Formula & Space group & Method & Volume per atom [Å³ per atom] & experimental value \\
\hline
tantalum disilicide & Fddd, No. 70 & PBEsol & 14.4 & TaSi2 (P6422): volume = 14.47 Å³/atom (diffraction) \\